First-principles data

We ran DFT-r2SCAN on MnHgSSe in #8 (on the lattice of HgZnSSe) and found that its largest local spin magnetic moment μ_spin is 4.395 μB.
When defect chalcopyrite Al2CdS4 in #82 is calculated with DFT-HSE06, the calculated lowest direct bandgap is 4.00 eV. When Al2CdS4 (I-4) is measured, the band gap is 3.82 eV (single crystal, 295 K, transmittance and reflectance).
We ran MACE-MPA-0 (machine-learned potential) on D022 MoNi3 in I4/mmm and found that its bulk modulus B is 254 GPa.
We ran r2SCAN+rVV10 on UP2S6 in #84 and found that its shortest P–S bond length is 2.01 Å and its shortest U–S bond length is 2.75 Å.
When Ga5InP2As4 in #6 (+2.4% biaxial strain in the (001) plane) is calculated with DFT-r2SCAN, the calculated minimum direct band gap is 0.680 eV.
We ran r2SCAN+rVV10 on amorphous Hf–Al–O (30.2 at.% Hf, 3.7 at.% Al and 66 at.% O) (remark: a learned potential made the glass) and found that its density is 8.894 g/cc, its E-modulus is 141.415 GPa, its mean coordination of the cations is 6.176, its bond length (mean) is 2.079 Å and its energy of formation ΔEf is -3.673 eV per atom.
We ran r2SCAN with spin–orbit coupling on potassium sodium telluride (KNaTe) in #62 and found that its spin splitting of the valence band is 0.00 meV, its coefficient α of the SOC-induced valence-band spin splitting is 0.00 eV Å, its spin splitting ΔCB is 0.00 meV and its conduction-band spin-splitting coefficient α is 0.00 eV Å.
When positive charge carriers (holes) in MoSi2-type Al2Os is calculated with r2SCAN with spin–orbit coupling (remark: The undoped crystal's own electrons and holes change the coefficient by 10 μV/K or more up to 10¹⁸ per cm³ at 600 K and up to 10¹⁹ at 900 K, and the second set's often at heavier doping and lower temperature too. Those values hang on the gap, and on giving electrons and holes the same relaxation time. HSE06 gives these bands a gap of 1.05 eV), the maximum power factor divided by relaxation time at 300 K with a Seebeck coefficient magnitude of at least 100 μV/K is 9.7 ×10¹⁰ W/(m K² s) and the maximum power factor divided by relaxation time at 600 K with a Seebeck coefficient magnitude of at least 100 μV/K is 39 ×10¹⁰ W/(m K² s).
When the 193Ir Mössbauer spectrum of lanthanum iridium gallium silicide (LaIr2GaSi) in #107 is calculated with DFT-r2SCAN, the iridium isomer shift referenced to metallic iridium is -0.15 mm/s.
We ran r2SCAN+U on ruthenium vanadium oxide (Ru2VO6) in #14 and found that its volume is 10 Å³ per atom.
We ran PET-MAD-S 1.6 (machine-learned potential) on calcium mercury germanide (CaHgGe) in #194 and found that its bulk modulus B is 51 GPa.
When the (10-10) surface of barium chromium selenide (Ba3CrSe5) in #193 is calculated with DFT-r2SCAN, the surface formation energy is 0.4 J m⁻².
When RhAl2 in Fd-3m is calculated with DFT-r2SCAN, the bulk modulus B is 142 GPa.
We ran r2SCAN+U on potassium mercury chromium fluoride (KHgCrF6) in #163 and found that its absolute value of eQV_zz/h at the chromium nucleus is 0.947 MHz, its highest ν_NQR(Cr) is 0.474 MHz, its fluorine electric field gradient (Vzz) is -7.37 ×10²¹ V/m² and its ηQ(F) is 0.90.
We ran r2SCAN+D3(BJ) on Ge2BiSbSe6 in R3 and found that its harmonic average of the effective mass of holes over crystal directions is 0.418 m₀, its frequency of the highest optical mode at Γ in the computed cell is 321.4 cm⁻¹ and its E_mix (ref. GeBiSe3 and GeSbSe3, both R-3) is 0.079 meV per atom.
When cubic MgPd(111)/trigonal CaZn2P2(0001) is calculated with r2SCAN+rVV10 (remark: this method failed a lab check: work of separation), the work per unit area to separate the interface into two free surfaces is 1.74 J m⁻².
We ran DFT-r2SCAN on the (001) surface of Ba2InSn in P21/m (ending in Ba over In, from the bulk band edges) and found that its surface electron affinity (EA) is 1.7 eV.
We ran DFT-r2SCAN on barium aluminum silicide (Ba5Al5Si) in #187 and found that its mean ε2 over 800–2500 nm (interband only, no Drude term) is 22.
When the Ca-Ga compound CaGa7 in #12 is calculated with DFT-r2SCAN, the Ca 3d partial density of states at the Fermi level per eV per Ca atom is 0.31, the Ga 4s partial density of states at the Fermi level per eV per Ga atom is 0.080 and the Ga 4p partial density of states at the Fermi level per eV per Ga atom is 0.19.
When lanthanum rhodium bismuth antimonide (La2Rh4Bi3Sb) in #115 is calculated with DFT-r2SCAN, the electronic DOS at the Fermi energy is 0.56 per eV per atom.
When Mn3FeSn2(PO4)6 in P1 is calculated with r2SCAN+U, the iron electric field gradient (Vzz) is 2.94 ×10²¹ V/m² and the ηQ(Fe) is 0.09.
We ran HSE06 with spin–orbit coupling on strontium aluminum antimonide (Sr3AlSb3) in #64 and found that its 600 K conductivity-to-relaxation-time ratio (undoped) is 0.0011 ×10¹⁸ per Ω m s and its 900 K conductivity-to-relaxation-time ratio (undoped) is 0.029 ×10¹⁸ per Ω m s.
When Ca2Au3Zn4Al in P-4m2 is calculated with DFT-r2SCAN, the spectral reflectance R(λ) at 450 nm is 67 %, the spectral reflectance R(λ) at 550 nm is 74 %, the spectral reflectance R(λ) at 633 nm is 75 % and the spectral reflectance R(λ) at 650 nm is 74 %.
We ran DFT-r2SCAN on the (101) surface of Sc-Ru-Au compound Sc2RuAu in #123 (Ru-terminated, with Sc beneath and, on the other side, Sc-terminated, with Au beneath) and found that its γ_avg is 1.76 J m⁻² and its directionally averaged mean tensile surface stress f is 0.6 N/m.
We ran DFT-HSE06 on CaGe2S4 in Pnma and found that its calculated lowest direct bandgap is 2.50 eV and its calculated E_gap with SO coupling is 2.21 eV.
We ran DFT-PBEsol on the Mo-Ag compound Mo7Ag in #123 and found that its bulk modulus B is 254 GPa.
We ran DFT-r2SCAN on Mn2LaSiC in #63 and found that its ⟨V_Bader⟩(La) is 19.7 Å3, its ⟨V_Bader⟩(Mn) is 13.0 Å3, its ⟨V_Bader⟩(Si) is 20.1 Å3 and its ⟨V_Bader⟩(C) is 14.2 Å3.
We ran DFT-r2SCAN on CaCoNiB2 in I-4m2 and found that its boron electric field gradient (Vzz) is 0.87 ×10²¹ V/m², its ηQ(B) is 0.42, its absolute value of eQV_zz/h at the boron nucleus is 0.856 MHz and its highest ν_NQR(B) is 0.440 MHz.
When titanium sulfide (TiS3) in #63 is calculated with r2SCAN+rVV10 and r2SCAN, the Froehlich coupling parameter of the electron polaron is 0.435, the polaron binding energy E_pol (electron) is 18 meV, the polaron-renormalized electron effective mass is 0.94 m₀, the hole Fröhlich coupling constant is 0.401, the polaron binding energy for holes is 16 meV and the m* (hole polaron) is 0.75 m₀.
When CaPdGe2 in Immm is calculated with DFT-r2SCAN, the CIELAB lightness L* is 77, the CIE a* is 2, the CIELAB b* (+ yellow, − blue) is 4 and the colour coordinate C* (CIELAB) is 5.
When the La-Cu-Zn compound LaCu3Zn2 in #63 is calculated with DFT-r2SCAN, the unscreened intraband plasma energy is 3.69 eV, the lowest bare plasma energy over all polarisations is 3.23 eV, the lowest bulk plasmon energy is 11.93 eV, the localised surface plasmon Q factor (−ε1/ε2) for 633 nm light is 0.42, the opaque-surface solar absorptance α_sol is 33 % and the visible light transmittance of a 10 nm film is 27 %.
When Mg2GeSe4 in #121 is calculated with r2SCAN+rVV10, the density of states effective mass for electrons is 0.76 m₀, the effective density of states at the conduction band edge at 300 K is 1.7e+19 cm⁻³, the gap to the next-higher conduction band is 1.39 eV, the hole effective mass is 2.0 m₀, the hole density-of-states effective mass is 5.3 m₀ and the effective density of states for holes at T = 300 K is 3e+20 cm⁻³.